DFT results

With DFT (r2SCAN), we obtain for Ti₂CuN (titanium copper nitride) (space group Cmcm) a formation energy from the elements of -1.1 eV atom⁻¹.

With r2SCAN+U, we obtain for Na₄CoAuO₅ (sodium cobalt gold oxide) (space group Cmcm) a formation energy from the elements of -1.4 eV atom⁻¹.

With DFT (r2SCAN), we obtain for KCu₂Ni₂S₃ (potassium copper nickel sulfide) (space group P4mm) a formation energy from the elements of -0.5 eV atom⁻¹.

With DFT (r2SCAN), we obtain for antiperovskite La₃InN a formation energy from the elements of -1.0 eV atom⁻¹.

With r2SCAN+U, we obtain for TiV(PO₄)₂ (space group R3) a formation energy from the elements of -2.7 eV atom⁻¹.

With DFT (r2SCAN), we obtain for 84R-SiC a formation energy from the elements of -0.3 eV atom⁻¹. Experiment gives SiC (phase not stated) a formation enthalpy of -15 kcal/mol (298 K).

With r2SCAN+U, we obtain for FeUO₄ (iron uranium oxide) (space group Pca2₁) a formation energy from the elements of -2.6 eV atom⁻¹. As measured, FeUO4 (Pbcn) has a formation enthalpy of -1600 kJ/mol (powder, oxide melt solution calorimetry).

With hybrid DFT (HSE06), we obtain for FeNiP (iron nickel phosphide) (space group P4/nmm) (remark: doubtful: it includes the strain energy of another functional's geometry) a formation energy from the elements of -0.3 eV atom⁻¹.

Calculations on intermetallic CrWPt₁₀ (space group I4/mmm) with MACE-MPA-0 (machine-learned potential) yield a formation energy from the elements of -0.1 eV atom⁻¹.

Calculations on Sn₂Bi₂Po₅ (space group P3̄m1) with r2SCAN+rVV10 yield a formation energy from the elements of -0.2 eV atom⁻¹.

Calculations on Sr₂Cu₂ZnO₂S₂ (space group I4/mmm) with DFT (PBEsol) yield a formation energy from the elements of -1.5 eV atom⁻¹.

With PBE+D3, we obtain for rhombohedral BiI₃ a formation energy from the elements of -0.4 eV atom⁻¹. Measurements on it find a formation enthalpy of -150 kJ/mol (298 K).

Calculations on lead chlorapatite (Pb₅(PO₄)₃Cl) with DFT (PBE) yield a formation energy from the elements of -1.9 eV atom⁻¹.

With DFT (r2SCAN), we obtain for CoRhPt4 (space group Cmmm) (1 + 1 superlattice) a formation energy from the elements of -0.1 eV atom⁻¹.

Calculations on In₂S₃ (indium sulfide) (space group R3m) (no spin) with r2SCAN+rVV10 yield a formation energy from the elements of -0.7 eV atom⁻¹. Experiment gives In2S3 (I41/amd) a formation enthalpy of -355.8 kJ/mol (298 K).

Calculations on Mg₃Zn₃Se₅Te (space group P3m1) with DFT (LDA) yield a formation energy from the elements of -0.8 eV atom⁻¹.